Simulation summary

formula; space group; system; theory; remark; result; expt.
SrCaCu2; Pmma; -; r2SCAN meta-GGA; -; "crystallographic density Dx 4.07 g/cm^3; decomposition energy (negative if stable) 31 meV/atom; E_coh per atom 2.98 eV atom⁻¹; total density of states (TDOS) at EF 0.54 per eV per atom"; -
MgHg2S3; Cmc21; -; r²SCAN+rVV10; -; "K/μ 3.96; longitudinal elastic wave velocity (vl) 3.71 km s⁻¹; speed of sound (transverse waves) 1.61 km s⁻¹; average sound velocity 1.82 km s⁻¹; Debye temperature 187 K; minimal lattice thermal conductivity (k_min) 0.46 W m-1 K-1"; -
Ba2Sn3O8; C2/m, No. 12; interstitial tin; HSE06 hybrid DFT; -; "(0/+1) CTL above the VBM 3.82 eV; donor ionization energy (0/+1) 0.04 eV"; -
Nb14RhGa; Cmmm, No. 65; -; r2SCAN meta-GGA; -; density of states at the Fermi energy 0.87 per eV per atom; -
MoCuAl2; P4/mmm; -2.4% biaxial strain in the (100) plane; PET-MAD-S 1.6 (machine-learned potential); -; cell volume per atom 13 Å^3/atom; -
ZnAl10O16; R3m, No. 160; calculated at 300 K; r2SCAN meta-GGA; -; "frequency at 50% cumulative lattice thermal conductivity for 100 nm grains 135 1/cm; frequency at 90% cumulative lattice thermal conductivity for 100 nm grains 299 1/cm"; -
FeCoIr3; R3m; -; r2SCAN meta-GGA; -; "μ_Fe 3.05 Bohr magnetons; μ_Co -2.04 Bohr magnetons"; -
LaH2I; P-3m1; -; HSE06 hybrid DFT; -; computed band-gap energy 2.9 eV; -
SbSCl; Pnma; -; r²SCAN+rVV10; -; "computed smallest direct gap 2.05 eV; computed Eg (with SOC) 1.75 eV"; -
Cs4RbF6; R-3c, No. 167; -; r2SCAN meta-GGA; -; "energy above hull (E_hull) 54 meV/atom; E_coh per atom 3.38 eV atom⁻¹; crystallographic density Dx 4.37 g/cm^3"; -
CuZn2AlS4; I-42m, No. 121; copper vacancy; HSE06 hybrid DFT; -; "acceptor ionization energy (-1/0) 0.18 eV; (-1/0) CTL below the CBM 2.90 eV"; -
Cd2SeS; P3m1; Cd vacancy, site 1b at 1/3 2/3 0.48; r²SCAN+rVV10 with HSE06 band edges; further charges may be stable; "zero-phonon line (ZPL) for electron capture at q = -1 0.70 eV; reorganization energy for electron capture by the q = -1 defect 0.35 eV; ⟨ħω⟩ (e⁻ capture, initial q = -1) 15 meV; Huang–Rhys factor S (lower bound, electron capture, q = -1) 23.2; classical energy barrier to non-radiative electron capture by the defect in charge state -1 0.08 eV; luminescence band maximum for radiative capture of an electron by the defect with charge -1 0.35 eV"; -
RhSb2; Pnnm; -; r²SCAN+rVV10; -; cell volume per atom 22 Å^3/atom; RhSb2 (P21/c): volume = 21.58 Å³/atom (diffraction)
Ba5Mo2O10; Cc, No. 9; -; r²SCAN+U; without LO-TO splitting; ω_max(Γ) 776 1/cm; -
Y2CmN3; P-3m1, No. 164; -; r2SCAN meta-GGA; -; "colour parameter L* 58; a* value 0.00; CIELAB b* 2; CIELAB chroma 2"; -
MgCoPdO3; P2/m, No. 10; -; r²SCAN+U; -; "crystallographic density Dx 6.60 g/cm^3; decomposition energy (negative if stable) 29 meV/atom; total density of states (TDOS) at EF 0.08 per eV per atom"; -
HgTe; F-43m; -3% biaxial strain in the (110) plane, other dimensions held; B1WC; -; "energy relative to the unstrained structure 21.65 meV/atom; mean in-plane stress (negative in compression) -3.503 GPa"; -
Rb2SOF4; Cmcm, No. 63; -; r²SCAN shifted to the HSE06 gap; -; "n (E ∥ a, λ = 589 nm) 1.63; b-axis refractive index at 589 nm 1.51; refractive index along the c axis at 589 nm 1.62"; -
Ti3Mn2Ni5Sb5; Imm2, No. 44; -; r2SCAN meta-GGA; -; "largest atomic magnetic moment 4.10 Bohr magnetons; μ0M 0.44 T; absolute DOS spin polarization at EF 1 %; min(E_non-FM) − EFM 5 meV per magnetic atom"; -
perovskite BaZrS3; Pnma; -; HSE06 hybrid DFT; -; computed band-gap energy 1.8 eV; band gap = 1.96 eV (orthorhombic perovskite, single crystal, 80 K, photoluminescence)
tetragonal BaTiO3(110) on top of Sb2S3(100); -; -; r²SCAN+rVV10; -; "work of separation per unit area 0.60 J m⁻²; minimum interfacial distance 2.89 Å; interfacial dipole -0.04 eV"; -
CsClO3; R3m; -; r2SCAN meta-GGA; -; "position of the strongest Raman peak 939 1/cm; area fraction of the most intense Raman line in per cent 40; absolute Raman efficiency of the dominant peak 91 ×10⁻⁹ per cm per sr; combined scattering efficiency of all Raman-active modes 230 ×10⁻⁹ per cm per sr; ⟨ε∞⟩ 2.44"; -
BeNiGe2O6; C2/c; -; r²SCAN+U; -; VB1–VB2 splitting in the spin channel of the VBM 0.13 eV; -
MgTiIrPt; I-4m2, No. 119; -; r2SCAN meta-GGA; -; ρλ along the worst axis 139 ×10⁻¹⁶ Ω m²; -